First-principles data

* IrPd3 in Pm-3m: PET-OMAD-S (machine-learned potential) mean linear expansion coefficient α at 300 K 10.24 ppm/K, macroscopic Grüneisen parameter at 300 K 2.520, CP(T = 300 K) 97.20 J/(mol K), entropy at 298.15 K 137.32 J/(mol K)
* bcc Mo, external pressure of 7.5 GPa: PBEsol mean linear expansion coefficient α at 300 K 4.216 ppm/K, macroscopic Grüneisen parameter at 300 K 1.512, CP(T = 300 K) 23.59 J/(mol K), entropy at 298.15 K 27.72 J/(mol K); vs lab value: Mo (bcc, Im-3m) at ambient pressure: linear thermal expansion coefficient = 5.1 10⁻⁶/K (293 K), Grüneisen parameter = 1.6 (293 K), heat capacity = 24 J/(mol K) (293 K), standard entropy = 28.66 J/(mol K) (298.15 K)
* zinc-blende GaP in F-43m: PET-OMAD-S (machine-learned potential) mean linear expansion coefficient α at 300 K 4.827 ppm/K, macroscopic Grüneisen parameter at 300 K 0.628, CP(T = 300 K) 44.02 J/(mol K), entropy at 298.15 K 54.08 J/(mol K); vs lab value: linear thermal expansion coefficient = 5.3 10⁻⁶/K (zincblende, single crystal, 300 K, n-type, 1-8e16 cm-3), Grüneisen parameter = 0.76 (high-temperature value, thermal expansion), heat capacity = 43.8 J/(mol K) (cubic), standard entropy = 52.3 J/(mol K) (cubic, 298 K)
* half-Heusler NbRuSb: PBEsol mean linear expansion coefficient α at 300 K 5.866 ppm/K, macroscopic Grüneisen parameter at 300 K 1.622, CP(T = 300 K) 70.41 J/(mol K), entropy at 298.15 K 90.99 J/(mol K)
* SnGe in F-43m: PBEsol mean linear expansion coefficient α at 300 K 5.979 ppm/K, macroscopic Grüneisen parameter at 300 K 0.689, CP(T = 300 K) 47.66 J/(mol K), entropy at 298.15 K 76.76 J/(mol K)
* cubic IrPt3 in Pm-3m, cubic: PET-OMAD-S (machine-learned potential) mean linear expansion coefficient α at 300 K 6.511 ppm/K, macroscopic Grüneisen parameter at 300 K 2.128, CP(T = 300 K) 97.60 J/(mol K), entropy at 298.15 K 153.52 J/(mol K)
* B2 YIn: PBEsol mean linear expansion coefficient α at 300 K 15.04 ppm/K, macroscopic Grüneisen parameter at 300 K 1.790, CP(T = 300 K) 50.54 J/(mol K), entropy at 298.15 K 87.94 J/(mol K)
* rock-salt ScBi in Fm-3m, cubic: PET-OMAD-S (machine-learned potential) mean linear expansion coefficient α at 300 K 14.32 ppm/K, macroscopic Grüneisen parameter at 300 K 1.661, CP(T = 300 K) 49.00 J/(mol K), entropy at 298.15 K 80.44 J/(mol K)
* tetragonal CuIr in P4/mmm, tetragonal: PBEsol mean linear expansion coefficient α at 300 K 10.28 ppm/K, macroscopic Grüneisen parameter at 300 K 2.460, CP(T = 300 K) 50.60 J/(mol K), entropy at 298.15 K 73.36 J/(mol K)
* cubic CrMo3 in Fm-3m, cubic: PET-OMAD-S (machine-learned potential) mean linear expansion coefficient α at 300 K 5.580 ppm/K, macroscopic Grüneisen parameter at 300 K 1.604, CP(T = 300 K) 93.00 J/(mol K), entropy at 298.15 K 111.56 J/(mol K)
* monoclinic BaSr3N2Br2 in Pm, monoclinic: PET-OMAD-S (machine-learned potential) mean linear expansion coefficient α at 300 K 19.70 ppm/K, macroscopic Grüneisen parameter at 300 K 1.668, CP(T = 300 K) 194.32 J/(mol K), entropy at 298.15 K 302.88 J/(mol K)
* CdSe in Cmc21: PBEsol mean linear expansion coefficient α at 300 K 2.670 ppm/K, macroscopic Grüneisen parameter at 300 K 0.296, CP(T = 300 K) 48.16 J/(mol K), entropy at 298.15 K 86.76 J/(mol K); vs lab value: CdSe (P63mc): linear thermal expansion coefficient = 3.8 10⁻⁶/K (300 K), heat capacity = 11.8 cal/(mol K); CdSe (α, P63mc): standard entropy = 84.1 J/(mol K) (298.15 K, second-law evaluation of vapour pressures, Knudsen torsion effusion)
* rock-salt YS in Fm-3m, cubic: PET-OMAD-S (machine-learned potential) mean linear expansion coefficient α at 300 K 11.42 ppm/K, macroscopic Grüneisen parameter at 300 K 1.769, CP(T = 300 K) 46.42 J/(mol K), entropy at 298.15 K 59.56 J/(mol K)
* hcp Na: PET-OMAD-S (machine-learned potential) mean linear expansion coefficient α at 300 K 50.10 ppm/K, macroscopic Grüneisen parameter at 300 K 1.081, CP(T = 300 K) 25.72 J/(mol K), entropy at 298.15 K 47.45 J/(mol K); vs lab value: Na (bcc, Im-3m): linear thermal expansion coefficient = 70.6 10⁻⁶/K (293.15 K), Grüneisen parameter = 1.25, heat capacity = 28.23 J/(mol K), standard entropy = 51.3 J/(mol K) (298 K)
* perovskite KMgF3 in Pm-3m, cubic: PBE mean linear expansion coefficient α at 300 K 19.96 ppm/K, macroscopic Grüneisen parameter at 300 K 1.464, CP(T = 300 K) 112.15 J/(mol K), entropy at 298.15 K 127.05 J/(mol K); vs lab value: Grüneisen parameter = 1.6
* RuPd in P4/mmm: PET-OMAD-S (machine-learned potential) mean linear expansion coefficient α at 300 K 10.13 ppm/K, macroscopic Grüneisen parameter at 300 K 2.820, CP(T = 300 K) 48.48 J/(mol K), entropy at 298.15 K 65.36 J/(mol K)
* rock-salt CaS in Fm-3m, cubic: PBEsol mean linear expansion coefficient α at 300 K 13.41 ppm/K, macroscopic Grüneisen parameter at 300 K 1.457, CP(T = 300 K) 46.78 J/(mol K), entropy at 298.15 K 55.70 J/(mol K); vs lab value: linear thermal expansion coefficient = 14.7 10⁻⁶/K (273 to 1123 K), heat capacity = 47.4 J/(mol K) (single crystal, 298 K), standard entropy = 13.5 cal/(mol K) (crystalline solid, 298.15 K, low-temperature calorimetry)
* L12 PdAu3 in Pm-3m, cubic: PET-OMAD-S (machine-learned potential) mean linear expansion coefficient α at 300 K 13.24 ppm/K, macroscopic Grüneisen parameter at 300 K 2.743, CP(T = 300 K) 100.48 J/(mol K), entropy at 298.15 K 172.68 J/(mol K)
* trigonal Sc3Rh2Au in P-3m1, trigonal: PET-OMAD-S (machine-learned potential) mean linear expansion coefficient α at 300 K 12.68 ppm/K, macroscopic Grüneisen parameter at 300 K 2.116, CP(T = 300 K) 145.74 J/(mol K), entropy at 298.15 K 225.30 J/(mol K)
* LiMgAs in F-43m: PBEsol mean linear expansion coefficient α at 300 K 15.31 ppm/K, macroscopic Grüneisen parameter at 300 K 1.182, CP(T = 300 K) 68.04 J/(mol K), entropy at 298.15 K 79.29 J/(mol K)
* rhombohedral K4ZnP2 in R-3m, rhombohedral: PET-OMAD-S (machine-learned potential) mean linear expansion coefficient α at 300 K 28.07 ppm/K, CTE perpendicular to c at 300 K 34.61 ppm/K, linear thermal expansion coefficient parallel to the c axis at 300 K 15.00 ppm/K, macroscopic Grüneisen parameter at 300 K 1.238, CP(T = 300 K) 172.34 J/(mol K), entropy at 298.15 K 291.27 J/(mol K)
* B3 ZnO: PBE mean linear expansion coefficient α at 300 K 4.631 ppm/K, macroscopic Grüneisen parameter at 300 K 0.656, CP(T = 300 K) 40.98 J/(mol K), entropy at 298.15 K 46.22 J/(mol K); vs lab value: ZnO (P63mc): Grüneisen parameter = 0.81, standard entropy = 10.4 cal/(mol K) (298 K, heat capacity integration); ZnO (hexagonal, P63mc): linear thermal expansion coefficient = 5.9 10⁻⁶/K (298 to 773 K); ZnO (zincite, P63mc): heat capacity = 40.25 J/(mol K) (298 K)
* rock-salt SrTe in Fm-3m, cubic: PBEsol mean linear expansion coefficient α at 300 K 15.31 ppm/K, macroscopic Grüneisen parameter at 300 K 1.458, CP(T = 300 K) 49.92 J/(mol K), entropy at 298.15 K 91.74 J/(mol K)
* cubic Sc6InSnC2 in Fm-3m, cubic: PBEsol mean linear expansion coefficient α at 300 K 7.962 ppm/K, macroscopic Grüneisen parameter at 300 K 1.288, CP(T = 300 K) 220.0 J/(mol K), entropy at 298.15 K 257.4 J/(mol K)
* B1 PbTe: PET-OMAD-S (machine-learned potential) mean linear expansion coefficient α at 300 K 29.11 ppm/K, macroscopic Grüneisen parameter at 300 K 2.796, CP(T = 300 K) 53.00 J/(mol K), entropy at 298.15 K 110.74 J/(mol K); vs lab value: linear thermal expansion coefficient = 20.4 10⁻⁶/K (303 K), Grüneisen parameter = 2.03 (rocksalt, temperature-independent value, diffraction), heat capacity = 50.7 J/(mol K) (NaCl type, 300 K), standard entropy = 110 J/(mol K) (altaite, 298.15 K)
* cubic B4SbP3 in P-43m, cubic: PBEsol mean linear expansion coefficient α at 300 K 3.518 ppm/K, macroscopic Grüneisen parameter at 300 K 0.764, CP(T = 300 K) 128.08 J/(mol K), entropy at 298.15 K 102.16 J/(mol K)
* monoclinic MgCd3Te4 in Cm, monoclinic: PBEsol mean linear expansion coefficient α at 300 K 3.423 ppm/K, macroscopic Grüneisen parameter at 300 K 0.349, CP(T = 300 K) 193.28 J/(mol K), entropy at 298.15 K 366.08 J/(mol K)
* rhombohedral LiPF6 in R-3, rhombohedral: PBEsol (remark: doubtful) mean linear expansion coefficient α at 300 K 50.23 ppm/K, CTE perpendicular to c at 300 K 62.14 ppm/K, linear thermal expansion coefficient parallel to the c axis at 300 K 26.41 ppm/K, macroscopic Grüneisen parameter at 300 K 1.022, CP(T = 300 K) 151.20 J/(mol K), entropy at 298.15 K 156.80 J/(mol K)
* AlB2-type VB2: PET-OMAD-S (machine-learned potential) mean linear expansion coefficient α at 300 K 5.245 ppm/K, macroscopic Grüneisen parameter at 300 K 1.347, CP(T = 300 K) 45.54 J/(mol K), entropy at 298.15 K 32.01 J/(mol K); vs lab value: linear thermal expansion coefficient = 7.6 10⁻⁶/K, heat capacity = 46.98 J/(mol K) (298 K), standard entropy = 30.12 J/(mol K) (298.15 K)
* L12 AuCu3 in Pm-3m, cubic: PET-OMAD-S (machine-learned potential) mean linear expansion coefficient α at 300 K 17.33 ppm/K, macroscopic Grüneisen parameter at 300 K 2.534, CP(T = 300 K) 99.20 J/(mol K), entropy at 298.15 K 145.40 J/(mol K); vs lab value: linear thermal expansion coefficient = 15.9 10⁻⁶/K (Cu3Au I, ordered, 293 K), heat capacity = 24.5 J/(mol K) for Cu0.75Au0.25 (298.15 K, isothermal calorimetry), standard entropy = 37.15 J/(mol K) for Cu0.75Au0.25 (S(298.15 K) - S(0) from isothermal calorimetry)
* hcp Hf in P63/mmc, hexagonal: PET-OMAD-S (machine-learned potential) mean linear expansion coefficient α at 300 K 7.997 ppm/K, macroscopic Grüneisen parameter at 300 K 1.214, CP(T = 300 K) 24.70 J/(mol K), entropy at 298.15 K 45.81 J/(mol K); vs lab value: linear thermal expansion coefficient = 6 10⁻⁶/K (hcp, 273 to 373 K), Grüneisen parameter = 0.98, heat capacity = 26.2 J/(mol K) (hcp, 298 K), standard entropy = 43.56 J/(mol K) (hcp, 298.15 K)
* zinc-blende AlP in F-43m: PET-OMAD-S (machine-learned potential) mean linear expansion coefficient α at 300 K 2.756 ppm/K, macroscopic Grüneisen parameter at 300 K 0.408, CP(T = 300 K) 41.48 J/(mol K), entropy at 298.15 K 43.20 J/(mol K); vs lab value: linear thermal expansion coefficient = 4.5 10⁻⁶/K (300 K), heat capacity = 42 J/(mol K) (zincblende, 298.15 K), standard entropy = 11.3 cal/(mol K) (298 K)